Ru₃Mo (space group Imm2, no. 44) / HSE06 / computed band-gap energy 0.00 eV
ZrSeS (space group P3m1, no. 156) / HSEsol / computed band-gap energy 1.20 eV [observed: ZrSeS (alloy, P-3m1): band gap = 1.32 eV (optical absorption)]
In₂La₃ (space group Immm, no. 71), (010)-plane biaxial strain: -3.6%, cell clamped out of plane / BLYP (remark: doubtful: it relaxed to a cell whose proportions differ from the given one's by over 8%) / computed band-gap energy 0.00 eV
NaBiS2 (space group R-3m), started as P-3m1 / PBEsol / computed band-gap energy 1.39 eV [observed: NaBiS2 (alloy, Fm-3m): band gap = 1.4 eV (nanostructure, optical absorption)]
RhMnBaP₂ (space group I-4m2, no. 119) / HSE06 / computed band-gap energy 0.00 eV
Mn₂MgSeTe₂ (space group Immm, no. 71) / HSE06 (remark: not the ground state; doubtful) / computed band-gap energy 0.33 eV
AlB₃O₆ (space group P6₃/m, no. 176) / GW (G0W0@r2SCAN) / computed band-gap energy 9.89 eV
Ag₂Se (space group Cmcm, no. 63), lattice fixed to that of Ag₂S / HSE06 (remark: doubtful: it relaxed to a cell whose proportions differ from the given one's by over 8%) / computed band-gap energy 1.59 eV [observed: unstrained Ag2Se (P212121): band gap = 0.08 eV (293 K)]
InSbO4 (space group P21/c) / r2SCAN / computed band-gap energy 1.91 eV
BeCu₂Ge₂Si₃As₈ (space group P-4, no. 81) / HSE06 / computed band-gap energy 0.56 eV
VRh3 (space group R-3m) / r2SCAN / computed band-gap energy 0.00 eV
MnNa₂P₂O₇ (space group P-1, no. 2) / HSE06 / computed band-gap energy 5.27 eV
ScAg₂BO₄ (space group I-4, no. 82) / HSE06 / computed band-gap energy 2.37 eV
IrAsSe (space group P2₁3, no. 198) / r2SCAN / computed band-gap energy 1.63 eV
Bi₂Ca₃ (space group R-3c, no. 167) / r2SCAN / computed band-gap energy 1.23 eV
HgAu2SiSe3S (space group Cm) / r2SCAN+rVV10 / computed band-gap energy 0.65 eV
CdSbO₃ (space group R3, no. 146) / revTPSS / computed band-gap energy 1.32 eV
AlAuTi (space group P6₃/mmc, no. 194) / r2SCAN / computed band-gap energy 0.00 eV
Cs2(C6HO4Cl2)2(C6H2O4Cl2)·6H2O (space group P-1) / r2SCAN+rVV10 / computed band-gap energy 1.42 eV
Pt₂TiGe₃ (space group Pm, no. 6) / HSE03 / computed band-gap energy 0.00 eV
SnAu₂Pd₈ (space group C2/m, no. 12) / HSE06 / computed band-gap energy 0.00 eV
normal spinel Ga₂MnO₄ / HSE06 / computed band-gap energy 3.21 eV
B₅PAs₃Sb (space group R3m, no. 160), biaxial ε_∥ = -1%, (0001) plane / HSE06 / computed band-gap energy 0.98 eV
HgAg₂GeSe₃Te (space group Cm, no. 8), at p = 1 GPa / r2SCAN+SOC / computed band-gap energy 0.00 eV
SiH (space group P-3m1, no. 164) / GW (G0W0@r2SCAN) / computed band-gap energy 3.26 eV
TlRbCl₂ (space group P4/mmm, no. 123) / HSE06 / computed band-gap energy 3.00 eV
W₂PrNaO₈ (space group C2/m, no. 12) / HSE06 (remark: 4f levels left out) / computed band-gap energy 5.21 eV
Ca2ZnOsO6 (space group P21/c) / HSE06 / computed band-gap energy 0.90 eV
BaSi₀.₅Ge₀.₅O₃ (space group P2₁2₁2₁, no. 19), substitutionally disordered alloy / HSE06 / computed band-gap energy 5.76 eV
AlZnCuY (space group F-43m, no. 216) / r2SCAN / computed band-gap energy 0.00 eV
Ru₃MnY₂Si₄ (space group C222, no. 21) / PBEsol (remark: doubtful: it relaxed to a cell whose proportions differ from the given one's by over 8%) / computed band-gap energy 0.00 eV
V₂Mn₃O₈ (space group Cmce, no. 64) / r2SCAN+U / computed band-gap energy 2.02 eV